Computed values

At the DFT-PBE level, Si shows a mean Grüneisen parameter at 300 K of 0.497, a heat capacity at constant pressure at 300 K of 20.09 J/(mol K) and an entropy at 298.15 K of 19.45 J/(mol K). In experiments on it, the Grüneisen parameter is 0.44 (diamond), the heat capacity is 20 J/(mol K) (diamond, 300 K) and the standard entropy is 18.8 J/(mol K) (diamond, 298 K). According to DFT-PBEsol, KF (potassium fluoride) [Fm-3m, cubic] has a mean Grüneisen parameter at 300 K of 1.579, a heat capacity at constant pressure at 300 K of 49.36 J/(mol K) and an entropy at 298.15 K of 66.24 J/(mol K). In experiments on it, the Grüneisen parameter is 1.45 (298.15 K, thermodynamic), the heat capacity is 48.4 J/(mol K) (273 K) and the standard entropy is 66.57 J/(mol K) (298 K).